Computed values

Formula & Symmetry & experiment & Functional & Remark & Result \\
\hline
FeAg₃F₇ & Cm, #8 & - & hybrid DFT (HSE06) & - & computed direct gap Eg^dir 1.00 eV \\
OsTb₆O₁₂ & R3̄, #148 & - & hybrid DFT (HSE06) & 4f levels left out & computed direct gap Eg^dir 1.39 eV; computed band gap with SOC 1.42 eV \\
Sn2SeS & P21/m & - & r²SCAN+rVV10 & - & computed direct gap Eg^dir 1.22 eV; computed band gap with SOC 0.76 eV \\
CsTlZnCl4 & P21/m & - & hybrid DFT (HSE06) & - & computed direct gap Eg^dir 4.83 eV; computed band gap with SOC 4.48 eV; computed smallest same-k valence-to-conduction gap with SOC 4.50 eV \\
magnesium scandium selenide & I4̄2d, #122 & MgSc2Se4 (Fd-3m): optical gap = 2.3 eV (a weak edge, below a stronger one near 2.8 eV, at 295 K, from a Tauc plot of absorption, on a powder), band gap = 2.3 eV (powder, optical absorption) & hybrid DFT (HSE06) & - & computed direct gap Eg^dir 1.91 eV; computed band gap with SOC 1.86 eV \\
Na₂RbPO₄ & I4̄2m, #121 & - & hybrid DFT (HSE06) & - & computed direct gap Eg^dir 6.10 eV; computed band gap with SOC 6.02 eV \\
ordered RbNa₀.₂₅Li₀.₇₅O & Cm, #8 & - & hybrid DFT (HSE06) & - & computed direct gap Eg^dir 3.66 eV \\
Ni2SiO4 & Fd-3m & - & GW (G0W0@r²SCAN) & - & computed direct gap Eg^dir 5.24 eV; computed band gap with SOC 5.24 eV; quasiparticle weight at the valence band maximum 0.74; QP renormalization factor Z_CBM 0.69 \\
caesium trivanadate & P2₁/m, #11 & - & hybrid DFT (HSE06) & - & computed direct gap Eg^dir 3.57 eV; computed band gap with SOC 3.45 eV \\
Ac₂CeNa₃Se₆ & C2/m, #12 & - & hybrid DFT (HSE06) & - & computed direct gap Eg^dir 3.19 eV \\
Ga₂TeSeS & Cc, #9 & - & r²SCAN+rVV10 & - & computed direct gap Eg^dir 2.04 eV; computed band gap with SOC 1.96 eV \\
Dy₂GeI₂ & P3̄m1, #164 & - & hybrid DFT (HSE06) & 4f levels left out & computed direct gap Eg^dir 0.89 eV \\
URb₂Cl₄F₂ & C2/m, #12 & - & hybrid DFT (HSE06) & - & computed direct gap Eg^dir 3.60 eV \\
Ag2ZnSiO4 & P21/c & - & hybrid DFT (HSE06) & - & computed direct gap Eg^dir 2.39 eV \\
C₁₃H₉NO₂ & P2₁, #4 & - & hybrid DFT (HSE06) & - & computed direct gap Eg^dir 3.15 eV; computed band gap with SOC 3.15 eV \\
Sr2Ta2O7 & Cmc21 & Sr2Ta2O7 (Cmcm): band gap = 4.5 eV, band gap = 4.6 eV (powder) & hybrid DFT (HSE06) & - & computed direct gap Eg^dir 4.49 eV; computed band gap with SOC 4.46 eV; computed smallest same-k valence-to-conduction gap with SOC 4.46 eV \\
Ti₃Pb₂O₈ & C2/m, #12 & - & hybrid DFT (HSE06) & - & computed direct gap Eg^dir 3.00 eV; computed band gap with SOC 2.72 eV; computed smallest same-k valence-to-conduction gap with SOC 2.96 eV \\
VAtO5 & Cc & - & hybrid DFT (HSE06) & - & computed direct gap Eg^dir 2.69 eV; computed band gap with SOC 2.63 eV; computed smallest same-k valence-to-conduction gap with SOC 2.63 eV \\
InBaSb & P3m1, #156 & - & hybrid DFT (HSE06) & - & computed direct gap Eg^dir 0.83 eV; computed band gap with SOC 0.55 eV; computed smallest same-k valence-to-conduction gap with SOC 0.70 eV \\
Bi2FeGaO6 & Cm & - & hybrid DFT (HSE06) & - & computed direct gap Eg^dir 3.13 eV; computed band gap with SOC 2.86 eV \\
Bi₂MgCaBa & Cmc2₁, #36 & - & hybrid DFT (HSE06) & - & computed direct gap Eg^dir 0.91 eV; computed band gap with SOC 0.11 eV; computed smallest same-k valence-to-conduction gap with SOC 0.49 eV \\
Ba5Ru2O10 & P63/mmc & - & hybrid DFT (HSE06) & - & computed direct gap Eg^dir 2.34 eV \\
Cs2AuHCl6 & I4/mmm & - & r²SCAN+rVV10 & - & computed direct gap Eg^dir 1.94 eV; computed band gap with SOC 1.91 eV \\
PtRb₆Te₂ & Immm, #71 & - & hybrid DFT (HSE06) & - & computed direct gap Eg^dir 2.80 eV \\